Simulation summary

Calculations on SnAgSc2 (space group No. 225) with PBEsol yield an average volume per atom of 20 Å³/atom.

In the lab, Ba2CdS3 (Pnma) shows a volume of 27.77 Å³/atom (diffraction). With BLYP, we obtain for Ba2CdS3 (space group Pnma) an average volume per atom of 30 Å³/atom.

Calculations on InAuTi6 (space group No. 200) (at 1.5 GPa) with r2SCAN+SOC yield an average volume per atom of 17 Å³/atom.

Calculations on ordered Hf0.75Ti0.25C (space group No. 139) with PET-OMat-S (machine-learned potential) yield an average volume per atom of 12 Å³/atom.

With r²SCAN, we obtain for Zr2Hf3Sc2 (space group No. 12) an average volume per atom of 23 Å³/atom.

With r²SCAN, we obtain for Co5Si3 (space group No. 193) an average volume per atom of 11 Å³/atom.

Calculations on MgBeF4 (space group I41/amd) with r²SCAN yield an average volume per atom of 10 Å³/atom.

With r²SCAN, we obtain for CoTi6Ge2 (space group No. 189) an average volume per atom of 16 Å³/atom.

With r2SCAN+rVV10, we obtain for BeZn2Se3 (space group No. 44) an average volume per atom of 20 Å³/atom.

Calculations on TiHfCBr2 (space group No. 156) with r2SCAN+rVV10 yield an average volume per atom of 18 Å³/atom.

In experiments on SiP (Cmc21) at ambient pressure, the volume is 20.64 Å³/atom (293 K, diffraction). With SevenNet-l3i5+D3(BJ) (machine-learned potential), we obtain for SiP (space group R-3m) (at 1.5 GPa) an average volume per atom of 19 Å³/atom.

With r2SCAN+rVV10, we obtain for Cu2GeSeS2 (space group No. 44) an average volume per atom of 19 Å³/atom.

With r2SCAN+rVV10, we obtain for C16H28N2O10PtS4 (space group No. 2) an average volume per atom of 9 Å³/atom.

Calculations on LaNa2CsI6 (space group No. 146) with PET-OMat-S (machine-learned potential) yield an average volume per atom of 48 Å³/atom.

With r²SCAN, we obtain for Zn2PdMg8 (space group No. 12) an average volume per atom of 19 Å³/atom.

With r²SCAN, we obtain for AgCaSrSi3 (space group No. 69) an average volume per atom of 23 Å³/atom.

Calculations on CaPd3Cu2 (space group P6/mmm) with r²SCAN yield an average volume per atom of 17 Å³/atom.

In the lab, unstrained WS2 (R3m) shows a volume of 17.74 Å³/atom (diffraction). With rev-vdW-DF2, we obtain for 3R-WS2 (+1% axial strain in the [1-100] direction) an average volume per atom of 18 Å³/atom.

Calculations on Rh3TiMg2 (space group No. 65) with r²SCAN yield an average volume per atom of 15 Å³/atom.

Calculations on Na2AlGaSe4 (space group I-42m) with vdW-DF-C09 yield an average volume per atom of 22 Å³/atom.

Calculations on Ta2Mg3CaN6 (space group No. 1) with r²SCAN yield an average volume per atom of 14 Å³/atom.

Calculations on BiBa8P4 (space group No. 12) with r2SCAN+rVV10 yield an average volume per atom of 48 Å³/atom.

Calculations on IrMoHf2 (space group No. 225) with r²SCAN yield an average volume per atom of 17 Å³/atom.

With HISS, we obtain for Mo3Co (space group No. 71) an average volume per atom of 15 Å³/atom.